Simulation summary

With hybrid DFT (HSE06), we obtain for orthorhombic RbGaH2 [Pnma, orthorhombic] a calculated smallest valence-to-conduction band separation at the same k-point of 1.92 eV.
With B3LYP, we obtain for rhombohedral RbO3Cl [R3m, rhombohedral] a calculated lowest direct bandgap of 7.307 eV.
Calculations on cubic RbF2 [Pa-3, cubic] with DFT (r2SCAN) (remark: the magnetic order is undecided) yield a net magnetization of 0.33 μ_B/atom.
With DFT (r2SCAN), we obtain for triclinic NH4B9N9(BF3)(B2F7) [P1, triclinic] an energy above the convex hull of competing phases of 17 meV atom⁻¹.
With DFT (r2SCAN), we obtain for SrCoIn4Sn [P4/mmm] (no spin) an E_form of -0.20 eV per atom.
Calculations on rhombohedral Y2CoAlO6 [R-3, rhombohedral] with PET-OMAD, quasi-harmonic to first order, on a structure that the potential relaxed and DFT didn't yield an orientationally averaged coefficient of linear thermal expansion α at 300 K from a machine-learned interatomic potential of 11.6 ×10⁻⁶ K⁻¹, a Grüneisen parameter γ at 300 K (MLIP) of 2.22, a thermal pressure coefficient at 300 K from a machine-learning potential of 6.89 MPa/K, a MLIP-predicted coefficient of thermal expansion αa at 300 K of 1.2 ×10⁻⁶ K⁻¹, a b-axis CTE at 300 K (ML potential) of 1.2 ×10⁻⁶ K⁻¹ and a MLIP-predicted c-axis CTE at 300 K of 32.6 ×10⁻⁶ K⁻¹.
With DFT-PBEsol, we obtain for tetragonal WMoCuAl5 [P4/mmm, tetragonal] (remark: without LO-TO splitting) a highest-frequency Γ mode without LO–TO splitting of 393 cm⁻¹.
With PBEsol+D3, we obtain for a 2D sheet of ordered GaSe0.5S0.5 (180°-twisted bilayer with S in the hollow position) a binding energy per unit area between the two layers of 0.365 J/m².
With HSE06+D3, we obtain for trigonal ZnSb2Po2I4 [P3m1, trigonal] a V/N of 34.9 Å3/atom.
Measurements on KTaO3 (Pm-3m) at ambient pressure find a smallest direct gap of 4.15 eV (295 K, spectroscopic ellipsometry). Calculations on cubic potassium tantalate (KTaO3) [Pm-3m, cubic] (2 GPa) with GW (G0W0 from PBE) yield a calculated lowest direct bandgap of 3.992 eV.
Calculations on tetragonal HfNi6Si [P4/mmm, tetragonal] with DFT (r2SCAN) yield a calculated density of 10.09 g/cm³, an energy above the convex hull of competing phases of 22 meV atom⁻¹, a cohesive energy per atom of 5.31 eV per atom and an electronic DOS g(EF) of 0.29 per eV per atom.
With DFT-PBEsol, we obtain for BeWO4 [F-43m] an E_form of -2.35 eV per atom.
With PET-OMAD-S (machine-learned potential), we obtain for C11b HfPd2 a V/N of 16.5 Å3/atom.
Calculations on HfTaVC2 [R3m] with DFT-PBEsol yield a softest optical mode frequency at q = 0 (negative if unstable) of 84.72 cm⁻¹, a phonon-limited basal-plane resistivity at 300 K of 48.88 μΩ-cm, a phonon-limited resistivity along the c axis at 300 K of 52.60 μΩ-cm, an e-ph coupling constant of 1.041 and a mean free path of electrons at 300 K of 6.959 nm.
Calculations on orthorhombic NaGaTe2 [Pna21, orthorhombic] with r2SCAN+rVV10 yield a calculated density of 4.61 g/cm³ and a cohesive energy per atom of 2.97 eV per atom.
With DFT (r2SCAN), we obtain for trigonal TiHfCN [P3m1, trigonal] a ρ(300 K) of 34.3 μΩ-cm.
Calculations on hexagonal Pd2Sb [P63/mmc, hexagonal] with r2SCAN, from the optical spectrum yield a conduction-electron plasma energy of 5.68 eV.
With DFT (r2SCAN), we obtain for rhombohedral Rb2OsNbO6 [R-3m, rhombohedral] a V/N of 14.2 Å3/atom.
With DFT (r2SCAN), we obtain for tetragonal SrOsSi3 [I4mm, tetragonal] a net magnetization of 0.00 μ_B/atom.
Calculations on orthorhombic TiNiSi [Pnma, orthorhombic] with DFT-PBE yield a bulk modulus K of 173 GPa.
Calculations on rhombohedral Sb4Te2Se [R-3m, rhombohedral] with DFT (LDA) yield an E_form of -0.12 eV per atom.
In experiments on unstrained BN (zinc blende, F-43m), the bulk modulus is 400 GPa (300 K). Calculations on zinc-blende boron nitride (uniaxial strain ∥ [110]: -1%) with DFT-PBEsol yield a bulk modulus K of 397 GPa.
Calculations on triclinic Pa2Mo2O11 [P-1, triclinic] with DFT (r2SCAN) yield a calculated density of 6.23 g/cm³ and a cohesive energy per atom of 6.57 eV per atom.
Calculations on hexagonal CeYGa4 [P6/mmm, hexagonal] with DFT (r2SCAN) (remark: the magnetic order is undecided) yield a highest magnetic moment on any atom of 0.92 μB and a magnitude of the spin polarisation of the Fermi-level density of states of 56 %.